With r²SCAN, we obtain for a neutral manganese vacancy in CsCl-type MnRh (Mn-rich) a unrelaxed formation energy of 2.83 eV and a change of net moment of 5 μB.
With r2SCAN with hybrid band edges, we obtain for Ga0.9La0.1O1.09N0.27 on a 4H-SiC substrate (remark: a learned potential made the glass; this method failed a lab check: barrier for electrons) an electron barrier of -0.74 eV.
Calculations on pyrite-type NiSe2 [Pa-3] with PBE0 yield an energy of formation of -0.55 eV per atom. Measurements on it find a formation enthalpy of -109 kJ/mol (at 298 K).
With r2SCAN+rVV10, we obtain for tetragonal Cs2KSn2Br7 [I4/mmm, #139] an electrons per atom (filled shells, Cs 5p) of 6.0, a band centre from the valence band top (filled shells, Cs 5p) of -9.11 eV, an electrons per atom (filled shells, K 3p) of 6.0, a band centre from the valence band top (filled shells, K 3p) of -15.17 eV, an electrons per atom (filled shells, Sn 5s) of 1.9 and a band centre from the valence band top (filled shells, Sn 5s) of -6.09 eV.
Calculations on HfTi3N4 [Pm-3m] with r²SCAN yield a zero point swelling of 0.70 % of volume, a volume at 300 K of 10.23 Å³/atom, a density at 300 K of 7.68 g/cm³, a static bulk modulus of 285 GPa, a bulk modulus at 0 K of 278 GPa and a bulk modulus at 300 K of 274 GPa.
Calculations on monoclinic Rh3Pt2B2 [C2/m, #12] with r²SCAN yield a resistivity times mean free path along worst axis of 15.7 ×10⁻¹⁶ Ω m² and a spin polarisation of current of 9 %.
Calculations on Sr3CrTi2O9 [C2/m] with r2SCAN+U shifted to the HSE06 gap yield a calculated onset above band gap of 0.79 eV, an onset of direct absorption at 10 per μm of 3.42 eV, a direct absorption at 589 nm of 0.013 per μm and an efficiency of an ideal solar cell 0.5 μm thick by direct absorption of 7.7 %.
Calculations on Cs6Au3BrCl2 [C2/m] with r2SCAN+rVV10 yield an electrons per atom (filled shells, Cs 5p) of 6.0, a band centre from the valence band top (filled shells, Cs 5p) of -7.38 eV, an electrons per atom (filled shells, Au 5d) of 10, a band centre from the valence band top (filled shells, Au 5d) of -1.13 eV, an electrons per atom (filled shells, Br 4p) of 5.8 and a band centre from the valence band top (filled shells, Br 4p) of -1.48 eV.
With HSE06 + SOC, we obtain for holes in the valence band of rhombohedral InAsF6 [R-3, #148] (remark: The holes are so heavy that they may hop rather than move in bands, which the calculation assumes) a highest power factor over relaxation time (300 K) of 21 ×10¹⁰ W/(m K² s), a highest power factor over relaxation time (600 K) of 29 ×10¹⁰ W/(m K² s) and a highest power factor over relaxation time (900 K) of 31 ×10¹⁰ W/(m K² s).
Calculations on hexagonal TmIrSn [P-62m, #189] with r²SCAN yield a resistivity at 300 K (a) of 72 μΩ cm and a resistivity at 300 K (c) of 27 μΩ cm.
With r2SCAN+U and HSE06, we obtain for monoclinic CeB4O6(OH)2Cl [Cc, #9] (remark: signs depend on the cell's orientation) a piezoelectric stress coefficient (e11) of 0.10 C/m², a piezoelectric stress coefficient (e12) of -0.06 C/m², a piezoelectric stress coefficient (e13) of -0.18 C/m², a piezoelectric stress coefficient (e15) of 0.10 C/m², a piezoelectric stress coefficient (e24) of 0.01 C/m² and a piezoelectric stress coefficient (e26) of 0.00 C/m².
Calculations on orthorhombic BaIrAl [Pnma, #62] with r²SCAN yield a width of hyperbolic range of 0.00 eV and a mean interband ε2 from 800 to 2500 nm of 32.
Calculations on Sc2Ti2BiSb [I4mm] with vdW-DF3-opt2 yield a density of states within about 0.2 eV of the Fermi level of 1.196 states/eV per atom.
With r²SCAN, we obtain for tetragonal Sc2CoIn8 [P4/mmm, #123] an elastic constant (C11) of 129 GPa, an elastic constant (C12) of 44.9 GPa, an elastic constant (C13) of 48.2 GPa, an elastic constant (C33) of 125 GPa, an elastic constant (C44) of 27.7 GPa and an elastic constant (C66) of 35.2 GPa.
With r²SCAN, we obtain for cubic Mn3ZnC [Pm-3m, #221] a mean on site force constant (Mn) of 164 N/m, a mean on site force constant (Zn) of 74 N/m and a mean on site force constant (C) of 273 N/m.
Calculations on a (100) slab of monoclinic ordered InP0.5Sb0.5 [C2, #5] (17.5 Å film) with HSE06 yield a calculated smallest direct gap of 1.168 eV.
Calculations on a-Si-Al-Ti-O (cation ratio Si:Al:Ti = 50:25:25) with r2SCAN+rVV10 (remark: a learned potential made the glass; this method failed its lab check; its conductivities tend to be low) yield a Allen-Feldman thermal conductivity (100 K) of 0.449 W/(m K), a Allen-Feldman thermal conductivity (150 K) of 0.629 W/(m K), a Allen-Feldman thermal conductivity (200 K) of 0.756 W/(m K), a Allen-Feldman thermal conductivity (250 K) of 0.849 W/(m K), a Allen-Feldman thermal conductivity (400 K) of 1.01 W/(m K) and a Allen-Feldman thermal conductivity (500 K) of 1.07 W/(m K).
Calculations on hexagonal CaNbGe3 [P6_3/mmc, #194] with r²SCAN yield a nearest neighbours (Ge–Ge) of 2.52 Å, a nearest neighbours (Nb–Ge) of 2.64 Å and a nearest neighbours (Ca–Ge) of 3.17 Å.
Calculations on amorphous Sn51Ga49 oxide with r2SCAN+rVV10 (remark: a learned potential made the glass) yield an electronic dielectric constant of 4.05 and a static dielectric constant of 14.3.
With SCAN, we obtain for monoclinic Sr6TeS4Se [C2/m, #12] (at 1 GPa) a hole mass (harmonic mean over directions) of 0.536 m_e.
With GGA-PBEsol, we obtain for cubic PbO [P2_13, #198] a lowest optical phonon at the zone centre (negative if imaginary) of 64.01 cm⁻¹, a mean lattice thermal conductivity at 300 K of 4.116 W/(m K) and a mean lattice thermal conductivity at 300 K with a single isotope of each element of 4.124 W/(m K). In the lab, PbO (phase not stated) shows a thermal conductivity of 2.77 W/(m K) (ceramic, 310.9 K, bulk density 7.98 g/cm3).
Calculations on tetragonal Hf2PdCu2 [P4/mbm, #127] with r²SCAN yield a lattice constant a of 6.866 Å and a lattice constant c of 3.442 Å.
With r2SCAN + SOC, we obtain for holes in the valence band of trigonal SrMg2BiSb [P3m1, #156] (remark: The undoped crystal's own electrons and holes change the coefficient by 10 μV/K or more up to 10¹⁸ per cm³ at 900 K, and the second set's often at heavier doping and lower temperature too. Those values hang on the gap, and on giving electrons and holes the same relaxation time. r2SCAN usually makes a gap too narrow. HSE06 gives these bands a gap of 0.86 eV) a Seebeck coefficient at 600 K (doping 1e+18 per cm³) of 481 μV/K, a Seebeck coefficient at 600 K (doping 1e+19 per cm³) of 293 μV/K and a Seebeck coefficient at 600 K (doping 1e+20 per cm³) of 136 μV/K.
With r²SCAN, we obtain for Sc4Mg3Co [P4/mmm] a plasma frequency of 3.51 eV, a rms Fermi velocity of 4.31 ×10⁵ m/s, a resistivity times mean free path of 18.3 ×10⁻¹⁶ Ω m², a lowest plasma frequency of 1.99 eV, a highest plasma frequency of 4.06 eV and a resistivity times mean free path along best axis of 14.3 ×10⁻¹⁶ Ω m².